crystal, space group, functional, result, measured
TeO2, Pmc21, hybrid DFT (HSE06), calculated direct gap Eg^dir 4.32 eV, "TeO2 (alpha-TeO2 (paratellurite), P41212): smallest direct gap 3.79 eV (powder, diffuse reflectance spectroscopy)"
trigonal RbLiSiF6, "P312, #149", hybrid DFT (HSE06), calculated direct gap Eg^dir 9.38 eV, -
rhombohedral Na2CrMoS4, "R-3m, #166", hybrid DFT (HSE06), calculated direct gap Eg^dir 1.67 eV, -
tetragonal Mg2Zn5Te7, "I-4m2, #119", hybrid DFT (HSE06), calculated direct gap Eg^dir 2.39 eV, -
rhombohedral RbRhTe2, "R-3m, #166", hybrid DFT (HSE06), calculated direct gap Eg^dir 1.28 eV, -
HgZnSe2, P-4m2, r2SCANh, calculated direct gap Eg^dir 0.88 eV; calculated density 6.83 g/cm3, -
Mg2TaN3, C2/c, DFT (r2SCAN), calculated direct gap Eg^dir 2.74 eV, -
monoclinic HB4O5F3, "Pc, #7", hybrid DFT (HSE06), calculated direct gap Eg^dir 10.00 eV, -
antifluorite Rb2Te, -, hybrid DFT (HSE06), calculated direct gap Eg^dir 2.93 eV, -
orthorhombic AlSeBr, "Pnma, #62", HSE06+D3, calculated direct gap Eg^dir 4.00 eV; calculated density 3.84 g/cm3; energy relative to the most stable decomposition products 4 meV/atom, "AlSeBr (monoclinic, P21/m): density 2.98 g/cm³"
Sr2SnSeS3, Ama2, r2SCAN+rVV10, calculated direct gap Eg^dir 2.91 eV, -
rhombohedral KLuS2, "R-3m, #166", hybrid DFT (HSE06), calculated direct gap Eg^dir 4.21 eV, -